Computed values

monoclinic ZnTeO4 (P2/c, #13) (+2.4% biaxial strain in the (010) plane) was studied in DFT-PBEsol, where its lowest zone-centre optic mode frequency (negative when imaginary) equals 106.6 cm-1. triclinic Cu3BrF4 (P-1, #2) was studied in r2SCAN+U, where its electron occupation of the 3d subshell per copper atom equals 9.4, its mean energy of the filled copper 3d states measured from the valence band edge equals -3.55 eV, its electron occupation of the 4p subshell per bromine atom equals 5.5, its mean energy of the filled bromine 4p states measured from the valence band edge equals -3.54 eV, its electron occupation of the 2p subshell per fluorine atom equals 5.7 and its mean energy of the filled fluorine 2p states measured from the valence band edge equals -5.23 eV. rhombohedral ordered CdS0.8Se0.2 (R3m, #160) (at 4 GPa) was studied in PET-OMat-S (machine-learned potential), where its average volume per atom equals 25.1 A^3/atom. Within DFT (r2SCAN), monoclinic La(SeO4)F (C2/m, #12) is found to have a frequency ω of the strongest infrared-active mode of 790 cm-1, an IR intensity of the most intense mode of 841 km/mol, a sum of IR intensities of 3900 km/mol and a highest polar LO phonon frequency of 994 cm-1. tetragonal Sr2MgPt3Ga4 (P-4m2, #115) was studied in DFT (r2SCAN), where its N(EF) equals 0.54 per eV per atom. tetragonal indium monoselenide (I4/mcm, #140) was studied in DFT (r2SCAN), where its heat of formation equals -0.57 eV atom⁻¹. In the lab, InSe (phase not stated) shows a formation enthalpy of -118 kJ/mol (298.15 K). Within r2SCAN+U, monoclinic manganese antimonate (C2/m, #12) is found to have a largest on-site spin moment (sphere-integrated) of 4.04 μB. Experimentally, MnSb2O6 (P321) has an ordered moment of 4.6 μB (for Mn, at 2.6 K, by neutron diffraction, on a powder). Within DFT (r2SCAN), alpha-magnesium pyrophosphate (remark: without LO-TO splitting) is found to have a highest optical phonon frequency at Γ of 1243 cm-1. hexagonal Sr4OBr6 (P63mc, #186) (at 300 K) was studied in r2SCAN+rVV10, where its third-order anharmonic force in classically sampled thermal configurations as a percent of the harmonic force equals 20, its Γ_4ph as a percentage of Γ_total for heat-carrying phonons equals 12 and its percent of lattice heat conduction due to interband phonon tunneling equals 26. orthorhombic Y3Ni2Cu9 (Immm, #71) was studied in DFT (r2SCAN), where its Y 4d partial density of states at the Fermi level per eV per Y atom equals 0.73, its Ni 3d partial density of states at the Fermi level per eV per Ni atom equals 0.51 and its Cu 3d partial density of states at the Fermi level per eV per Cu atom equals 0.089. Within DFT (r2SCAN), orthorhombic ordered Mg2.5Zn0.5N2 (Pmmn, #59) (at 600 K) is found to have a third-order anharmonic force in classically sampled thermal configurations as a percent of the harmonic force of 23, a Γ_4ph as a percentage of Γ_total for heat-carrying phonons of 12 and a percent of lattice heat conduction due to interband phonon tunneling of 24. Within DFT (r2SCAN), tetragonal ScRhAl5 (P4/mmm, #123) is found to have a lowest energy change on exchanging the positions of two dissimilar atoms of 1.92 eV. tetragonal CdZn4Se4S (I-4, #82) was studied in hybrid DFT (HSE06), where its net magnetization equals 0.00 μ_B/atom. Y2Co14Ga3 (R3m) was studied in DFT (r2SCAN), where its d(log moment)/d(log volume) equals 0.70 and its incompressibility K equals 140 GPa. Co2Ni9Ga (P4/mmm) was studied in DFT (r2SCAN), where its reflectance (λ = 450 nm) equals 65 %, its reflectance (λ = 550 nm) equals 67 %, its reflectance (λ = 633 nm) equals 68 % and its reflectance (λ = 650 nm) equals 68 %. Within r2SCAN+rVV10, an In substitutional on Ir (In(Ir)) in L12 TiIr3 (Pm-3m, #221) (1 in 24) (remark: doubtful: it includes the strain energy of another functional's geometry) is found to have a substitution energy E_sub of 0.74 eV. orthorhombic Gd2IrO6 (P212121, #19) was studied in hybrid DFT (HSE06), where its computed band gap equals 2.22 eV. MgSbSe3 (R-3) was studied in SevenNet-0+D3(BJ) (machine-learned potential), where its GH equals 9.47 GPa, its modulus of elasticity (Hill average) equals 25.15 GPa, its elastic stiffness coefficient c11 equals 55.95 GPa, its elastic stiffness coefficient c12 equals 28.08 GPa, its elastic stiffness coefficient c13 equals 17.10 GPa and its elastic stiffness coefficient c33 equals 20.74 GPa. orthorhombic BiAl2SbO8 (Cmmm, #65) was studied in DFT (r2SCAN), where its effective electron mass in the a direction equals 0.20 m0, its electron effective mass along [001] equals 0.29 m0 and its electron m* (∥ b) equals 0.35 m0. orthorhombic Hf2ZrGa3 (Cmmm, #65) (+2.25% biaxial strain in the (001) plane) was studied in MACE-MPA-0 (machine-learned potential), where its lowest zone-centre optic mode frequency (negative when imaginary) equals 70.90 cm-1. monoclinic Ba3Pt2Ag4 (C2/m, #12) was studied in DFT (r2SCAN), where its average volume per atom equals 27.9 A^3/atom. Within DFT (r2SCAN), orthorhombic YZr5Zn6 (Immm, #71) is found to have an electron occupation of the 4d subshell per yttrium atom of 2.7, a mean energy of the filled yttrium 4d states measured from the Fermi level of -1.80 eV, an electron occupation of the 4d subshell per zirconium atom of 3.5, a mean energy of the filled zirconium 4d states measured from the Fermi level of -1.54 eV, an electron occupation of the 3d subshell per zinc atom of 9.9 and a mean energy of the filled zinc 3d states measured from the Fermi level of -7.15 eV. Within DFT (r2SCAN), hexagonal GdRu3B2 (P6/mmm, #191) is found to have a net magnetization of 1.08 μ_B/atom. BaSi4O9 (P-6c2) (at 300 K) was studied in DFT (r2SCAN), where its median free path of the heat carriers equals 7.2 nm, its median phonon group velocity (heat-carrying modes) equals 3.1 km/s and its median relaxation time τ of the heat carriers equals 2.6 ps. Within r2SCAN+rVV10, tetragonal Ba2CaAg3Sb4 (P-4m2, #115) is found to have a mean Bader basin volume V_Bader of Ba of 28.9 Å³, a mean Bader basin volume V_Bader of Ca of 14.9 Å³, a mean Bader basin volume V_Bader of Ag of 24.1 Å³ and a mean Bader basin volume V_Bader of Sb of 35.5 Å³. Zr2Mo3Co (R-3m) was studied in r2SCAN + spin-orbit coupling, where its MAE density equals 0.21 MJ/m³ and its E_MCA equals 0.13 meV per magnetic atom. P4/mmm PdHg(110) on R-3m NaInSe2(10-14) was studied in r2SCAN+rVV10 (remark: this method failed a lab check: work of separation), where its work of separation per unit area equals 0.81 J/m^2. Within r2SCAN+U, orthorhombic BiCuNiO4 (Imma, #74) is found to have an abs(m_spin) on Ni (SOC) of 1.68 μB. Within r2SCAN with HSE06 band edges, a Sm substitutional on La (Sm(La)) in tetragonal LaZnPO (P4/nmm, #129) (in the growth that favours it most) is found to have a ΔHf (EF = E_VBM + Eg/2) of 0.21 eV. Within r2SCAN+rVV10 with HSE06 band edges, Si on Se's site in SiSe2 (I-42d) (in the growth that favours it most) is found to have a ΔHf (EF = E_VBM + Eg/2) of 2.38 eV. Ca3Au2In3 (P-62m) was studied in DFT (r2SCAN), where its 11 component of the elastic stiffness tensor in Voigt notation equals 83.2 GPa, its 12 component of the elastic stiffness tensor in Voigt notation equals 42.6 GPa, its 13 component of the elastic stiffness tensor in Voigt notation equals 38.5 GPa, its 33 component of the elastic stiffness tensor in Voigt notation equals 55.8 GPa and its 44 component of the elastic stiffness tensor in Voigt notation equals 32.4 GPa. monoclinic PbMg4TeS2Se2 (Cm, #8) was studied in PET-OMAD-S (machine-learned potential), where its heat of formation equals -1.07 eV atom⁻¹.